Calculated properties

formula  space group  system  functional  remark  result  expt.
Ca2Ir2O7  Fd-3m  -  DFT-r2SCAN  -  density 7.24 g/cm³; energy above competing phases -13 meV/atom; cohesive energy 5.28 eV/atom; states at Fermi level 0.44 per eV per atom  -
VAgAl2  P4/mmm  -  DFT-PBEsol  doubtful  mean Fermi velocity 3.803 10⁵ m/s  -
ErNi3Al9  R32  -  DFT-r2SCAN  -  electrons outside the atoms per formula unit 0.51  -
ZnB2GeO6  R-3  -  DFT-r2SCAN  without LO-TO splitting  highest zone-center phonon 1248 cm⁻¹  -
C12H6KN4O2S  P21/m  -  r2SCAN+rVV10  -  mean Bader charge (K) 0.88 e; mean Bader charge (C) 0.28 e; mean Bader charge (O) -1.40 e; mean Bader charge (N) -1.35 e; mean Bader charge (H) 0.08 e; mean Bader charge (S) 3.50 e  -
Hf2Ga  P63/mmc  -  DFT-r2SCAN  -  formation energy -0.37 eV per atom  -
Rb2NaAlH6  Fm-3m  -  DFT-r2SCAN  -  distance to the next valence band 1.02 eV  -
AgIn2SbTe2  I-4m2  -  HSE06+SOC  -  undoped conductivity over relaxation time (600 K) 0.13 ×10¹⁸ per Ω m s; undoped conductivity over relaxation time (900 K) 0.56 ×10¹⁸ per Ω m s  -
germanium monosulfide  I4/m  -  r2SCAN+rVV10  -  energy above hull 120 meV/atom; cohesive energy 3.75 eV/atom; density 3.53 g/cm³  GeS (Pnma): cohesive energy 715 kJ/mol, or 3.71 eV per atom (heats of formation); GeS (amorphous): density 3.31 g/cm³
ordered Cd0.25Zn0.75S  P-43m  at 300 K  DFT-r2SCAN  -  lattice thermal conductivity 15 W/(m K); isotopically pure lattice thermal conductivity 16 W/(m K); lattice thermal conductivity in 100 nm grains 5.6 W/(m K); lattice thermal diffusivity 8.3 mm²/s; isochoric heat capacity 1.80 MJ/(m³ K); heat capacity weighted anharmonic linewidth percent of frequency 1.5  -
LaMg2Co9  R-3m  -  DFT-r2SCAN  -  magnetic moment 1.16 μB per atom  -
amorphous Ta52Nb41Ge7 oxide  -  -  r2SCAN+rVV10  a learned potential made the glass  harmonic heat capacity (500 K) 0.429 J/(g K); harmonic heat capacity (600 K) 0.445 J/(g K)  -
ordered Ge0.5Si0.5C  P3m1  carriers: holes  a thermal average over PBEsol's bands (fitted to HSE06's, with spin-orbit coupling)  -  holes' conductivity mass on HSE06's bands 0.927 mₑ  -
C7H11NO5  P-1  -1% uniaxial strain along [010]  r2SCAN+D3(BJ)  -  energy relative to the unstrained cell 0.039 meV/atom; uniaxial stress, positive in tension -0.172 GPa  -
GaAl2PAs2  Imm2  -  PET-OMAD-S (machine-learned potential)  -  elastic Debye temperature 370.6 K  -
yttrium lithium fluoride  I41/a  -  SCAN  -  isotropic shear modulus 34.5 GPa; isotropic Young's modulus 91.6 GPa; isotropic Poisson's ratio 0.327; elastic constant C11 128 GPa; elastic constant C12 55.9 GPa; elastic constant C13 66.0 GPa  shear modulus 32 GPa, Young's modulus 92 GPa (Voigt average of ultrasonic elastic constants), Poisson's ratio 0.31 (Voigt average of ultrasonic elastic constants), C11 121 GPa (ultrasonic), C12 60.9 GPa (single crystal), C13 52.6 GPa (single crystal)